First-principles data

According to DFT (r2SCAN), rhombohedral As1 Cd1 Sb1 Sn1 (R3m) (+4.5% [0001] uniaxial strain) has a mean atomic volume of 33 A^3/atom.

According to PET-OMAD-S (machine-learned potential), Zr2Mo3WO16 (P1) (+1% biaxial strain in the (001) plane) has a mean atomic volume of 13 A^3/atom.

At the DFT (r2SCAN) level, Sr2HfO4 (P42/ncm) shows a mean atomic volume of 15 A^3/atom.

At the r2SCAN+U level, triclinic Cu3 F12 Fe1 K2 (P-1) shows a mean atomic volume of 14 A^3/atom.

At the DFT (r2SCAN) level, trigonal silicon carbide (P3m1) (-3% [11-20] uniaxial strain) shows a mean atomic volume of 10 A^3/atom. Experimentally, unstrained SiC (R3m) has a volume of 10.35 Å³/atom (diffraction).

According to hybrid DFT (HSE06), SiGe3O8 (P-4) (-2.4% biaxial strain in the (001) plane) has a mean atomic volume of 16 A^3/atom.

According to DFT (r2SCAN), tetragonal Ga5 Ni1 U1 (P4/mmm) has a mean atomic volume of 17 A^3/atom. When it is measured, the volume is 17.32 Å³/atom (diffraction).

According to r2SCAN+rVV10+SOC, tetragonal Sn2 Ta1 V1 (I4mm) (external pressure of 1 GPa) has a mean atomic volume of 20 A^3/atom.

At the DFT (r2SCAN) level, monoclinic Ba1 Cu2 Sn2 (C2/m) shows a mean atomic volume of 24 A^3/atom.

At the DFT (r2SCAN) level, monoclinic P1 Sc4 Se1 Te2 (P2/m) shows a mean atomic volume of 22 A^3/atom.

According to r2SCAN+rVV10, Ba4BiTe2Br (I4/mmm) has a mean atomic volume of 43 A^3/atom.

According to DFT (r2SCAN), TmTaC2 (R-3m) has a mean atomic volume of 13 A^3/atom.

At the DFT (LDA) level, trigonal F1 Li2 O2 Sc1 (P-3m1) shows a mean atomic volume of 9 A^3/atom.

At the DFT (r2SCAN) level, hexagonal Fe1 Ge2 Sc6 (P-62m) shows a mean atomic volume of 20 A^3/atom.

At the PET-MAD-S 1.6 (machine-learned potential) level, orthorhombic Cu3 Hf3 In2 Mg3 Zn1 (Imm2) shows a mean atomic volume of 18 A^3/atom.

At the SCAN level, hexagonal C1 N4 Ta3 Ti2 (P-6m2) shows a mean atomic volume of 11 A^3/atom.

According to DFT (r2SCAN), La2Pd4SnSb3 (P-4m2) has a mean atomic volume of 23 A^3/atom.

According to PET-OMat-S (machine-learned potential), cubic Fe1 Hf1 Mn1 Rh1 (F-43m) has a mean atomic volume of 15 A^3/atom.

At the DFT (r2SCAN) level, triclinic Ba12 Cu1 O28 Ru3 (P1) shows a mean atomic volume of 16 A^3/atom.

At the DFT (PBEsol) level, tetragonal N1 Ru1 Ta1 (P4/nmm) shows a mean atomic volume of 12 A^3/atom.

According to SevenNet-0 (machine-learned potential), trigonal Ca1 Cl1 O6 Rh1 (P312) has a mean atomic volume of 13 A^3/atom.

According to DFT (r2SCAN), orthorhombic Ag1 Al1 Au4 (Cmmm) has a mean atomic volume of 18 A^3/atom.

According to SevenNet-0 (machine-learned potential), tetragonal Ag1 Ba1 Na1 Se4 V1 (I-4) has a mean atomic volume of 29 A^3/atom.

According to r2SCAN+rVV10, cubic Ir1 Ru1 Sc1 Zr1 (F-43m) has a mean atomic volume of 17 A^3/atom.

At the DFT (r2SCAN) level, a substitutionally disordered alloy of LaCu0.375Al0.625O3 (R-3c) shows a mean atomic volume of 11 A^3/atom.

At the DFT (r2SCAN) level, cubic Co3 Mn1 Si2 V2 (Pn-3m) shows a mean atomic volume of 11 A^3/atom.

At the DFT (r2SCAN) level, orthorhombic As3 Co5 Sr1 (Cmcm) shows a mean atomic volume of 15 A^3/atom.

According to DFT (r2SCAN), LuVO3 (Pnma) (at 10 GPa) has a mean atomic volume of 10 A^3/atom.

At the DFT (PBEsol) level, rocksalt tin monosulfide (Fm-3m) shows a mean atomic volume of 24 A^3/atom. Measurements on it find a volume of 24.39 Å³/atom (diffraction).

According to DFT (r2SCAN), NbRe4 (I4/mmm) has a mean atomic volume of 15 A^3/atom.

According to DFT (r2SCAN), trigonal Ca2 Lu1 Se3 (P-3m1) has a mean atomic volume of 24 A^3/atom.

At the optPBE-vdW level, Pt8SbP2 (C2/m) shows a mean atomic volume of 17 A^3/atom.